{"formula": "DyPr₂Cs₃S₆", "sg": "C2/m, monoclinic", "xc": "r2SCAN+rVV10", "remark": "4f levels left out", "formation energy relative to the convex hull [meV per atom]": 7, "density [g/cm³]": 4.70}
{"formula": "HfGa₂MgO₆", "sg": "R3, rhombohedral", "xc": "DFT-HSE06", "calculated VBM–CBM gap [eV]": 5.43}
{"formula": "Pd8AuSb2", "sg": "C2/m", "case": "121Sb Mössbauer spectrum", "xc": "DFT-r2SCAN", "antimony isomer shift referenced to InSb [mm/s]": 1.13, "quadrupole coupling eQV_zz at the Sb site [mm/s]": 3.87, "EFG tensor eigenvalue Vzz for Sb [×10²¹ V/m²]": -8.82, "EFG asymmetry parameter η at the Sb site": 0.85}
{"formula": "Al₂Ru₃La₅", "sg": "I2₁3, cubic", "case": "isolated Ge impurity", "xc": "DFT-r2SCAN", "remark": "it replaces Al", "E_sol at the solubility limit [eV]": 0.27, "volume difference relative to the pure host [Å³ per solute atom]": -2.9}
{"formula": "AuRbI₂Br₂", "sg": "P2₁/c, monoclinic", "xc": "r2SCAN+rVV10", "formation energy relative to the convex hull [meV per atom]": 0.0, "E_coh [eV/atom]": 2.51, "density [g/cm³]": 5.40, "formation energy with SOC [eV/atom]": -0.755}
{"formula": "HfGeTe", "sg": "P4/nmm, tetragonal", "xc": "r2SCAN with spin–orbit coupling", "remark": "The undoped crystal's own electrons and holes change the coefficient by 10 μV/K or more up to 10²¹ per cm³ at 300 K, up to 10²¹ at 600 K and up to 10²¹ at 900 K, and the second set's often at heavier doping and lower temperature too. Those values, of which some even have their sign reversed, hang on the overlap, and on giving electrons and holes the same relaxation time. r2SCAN can close a real gap. HSE06 gives these bands no gap", "intrinsic thermopower at 600 K [uV/K]": -5, "intrinsic thermopower at 900 K [uV/K]": -1}
{"formula": "Ga₁₂Hf", "sg": "Im3̄, cubic", "xc": "DFT-r2SCAN", "Hf 5d contribution to N(EF) in states per eV per Hf atom": 1.20, "Ga 4s contribution to N(EF) in states per eV per Ga atom": 0.080, "Ga 4p contribution to N(EF) in states per eV per Ga atom": 0.35}
{"formula": "α-AlF3", "sg": "R-3c", "xc": "DFT-r2SCAN", "hole Fröhlich coupling constant": 9.2, "Fröhlich α for electrons": 2.9}
{"formula": "CrCoPt2", "sg": "I4/mmm", "xc": "DFT-r2SCAN", "Cr 3d PDOS per atom integrated over occupied states": 5.0, "chromium 3d band centre (filled states only, Fermi level at zero) [eV]": -2.18, "Co 3d PDOS per atom integrated over occupied states": 7.6, "cobalt 3d band centre (filled states only, Fermi level at zero) [eV]": -2.56, "Pt 5d PDOS per atom integrated over occupied states": 9.0, "platinum 5d band centre (filled states only, Fermi level at zero) [eV]": -3.91}
{"formula": "CsRbSH₂Se", "sg": "P2₁/m, monoclinic", "xc": "QSGW with the vertex", "quasiparticle band gap from QSGW including vertex corrections [eV]": 5.65, "minimum direct band gap from QSGW with vertex corrections [eV]": 5.65}
{"formula": "monoclinic Ga₂O₃", "case": "complex formed by C replacing O and Cl replacing O (C_O–Cl_O)", "xc": "DFT-r2SCAN", "pair binding energy (C_O (q = 0) + Cl_O (q = +1) -> (C_O-Cl_O) (q = +1), positive means attraction) [eV]": 0.18, "pair binding energy (C_O (q = -2) + Cl_O (q = +1) -> (C_O-Cl_O) (q = -1), positive means attraction) [eV]": 1.37}
{"formula": "BiAu₂Ag₂", "sg": "C2/m, monoclinic", "xc": "DFT-r2SCAN", "remark": "metallic, and in good metals electrons carry most of the heat", "ratio of bulk to shear moduli (K/G)": 7.08, "longitudinal sound velocity vL [km s⁻¹]": 2.89, "shear wave velocity [km s⁻¹]": 0.99, "Debye velocity [km s⁻¹]": 1.13, "characteristic Debye temperature Θ [K]": 124, "κ_min [W m-1 K-1]": 0.37}
{"formula": "bct In(101) surface", "case": "outermost layer In, subsurface In", "experiment": "In (tetragonal, I4/mmm): work function = 4.12 eV", "xc": "DFT-r2SCAN", "work function Φ [eV]": 3.91}
{"formula": "AlTm", "sg": "Pbcm, orthorhombic", "xc": "DFT-r2SCAN", "intrinsic resistivity at 300 K [uOhm cm]": 70.0}
{"formula": "Bi₃Sr₄", "sg": "I4̄3d, cubic", "experiment": "volume = 36.81 Å³/atom (diffraction)", "xc": "r2SCAN+rVV10", "atomic volume [A^3/atom]": 36.8}
{"formula": "Ni₂Pd", "sg": "P3̄m1, trigonal", "xc": "vdW-DF2", "density of states within about 0.2 eV of the Fermi energy [states/eV per atom]": 1.604, "spin polarisation near the Fermi level [%]": -67.18, "largest on-site spin moment [Bohr magnetons]": 0.681}
{"formula": "Zr₂HfN₄", "sg": "Cmcm, orthorhombic", "case": "n-type conduction", "xc": "r2SCAN with spin–orbit coupling", "remark": "The undoped crystal's own electrons and holes change the coefficient by 10 μV/K or more up to 10¹⁸ per cm³ at 300 K, up to 10¹⁹ at 600 K and up to 10²⁰ at 900 K, and the second set's often at heavier doping and lower temperature too. Those values hang on the gap, and on giving electrons and holes the same relaxation time. r2SCAN usually makes a gap too narrow. HSE06 gives these bands a gap of 0.71 eV", "Seebeck coefficient (1e+18 cm⁻³ doping, 600 K) [uV/K]": -110, "Seebeck coefficient (1e+19 cm⁻³ doping, 600 K) [uV/K]": -242, "Seebeck coefficient (1e+20 cm⁻³ doping, 600 K) [uV/K]": -160, "Seebeck coefficient (1e+21 cm⁻³ doping, 600 K) [uV/K]": -49}
{"formula": "amorphous SiC:H (46 at.% Si, 47 at.% C and 7 at.% H, 2.418 g/cc)", "xc": "r2SCAN+rVV10", "remark": "a learned potential made the glass; the glass is under strong stress", "pressure (p) [GPa]": -10.6}
{"formula": "Ir₃V", "sg": "Pm3̄m, cubic", "xc": "DFT-r2SCAN", "DOS(EF) [per eV per atom]": 0.44}
{"formula": "Cu₈Ru", "sg": "I4/mmm, tetragonal", "case": "under 9 GPa", "xc": "DFT-r2SCAN", "remark": "without LO-TO splitting", "highest Γ-point phonon frequency [cm⁻¹]": 261}
{"formula": "AlZr₂N", "sg": "P6₃/mmc, hexagonal", "xc": "DFT-r2SCAN", "lightness (L*)": 77, "color coordinate a*": -4, "CIE b*": -4, "CIE 1976 a,b chroma": 5}
{"formula": "Bi₂Ba₃TeO₉", "sg": "P3̄c1, trigonal", "case": "n-type conduction", "xc": "r2SCAN with spin–orbit coupling", "maximum PF/τ at 300 K [×10¹⁰ W/(m K² s)]": 2.9, "maximum PF/τ at 600 K [×10¹⁰ W/(m K² s)]": 7.2, "maximum PF/τ at 900 K [×10¹⁰ W/(m K² s)]": 12}
{"formula": "Mn₃Mo₃B₄", "sg": "Amm2, orthorhombic", "xc": "DFT-r2SCAN", "bulk modulus [GPa]": 250}
{"formula": "TbLiSe₂", "sg": "R3̄m, rhombohedral", "case": "Se interstitial (Seᵢ)", "xc": "r2SCAN with HSE06 band edges", "remark": "further charges may be stable", "zero-phonon line (ZPL) for electron capture at q = +2 [eV]": 1.84, "E_rel (e⁻ capture at q = +2) [eV]": 1.06, "mean phonon energy ħω for electron capture at q = +2 [meV]": 19, "classical ΔEb for nonradiative electron capture at charge +2 [eV]": 0.15, "peak emission energy Eem for electron capture at charge +2 (if radiative) [eV]": 0.79, "luminescence band width at 300 K for capture of an electron by the defect with charge +2 [eV]": 0.56}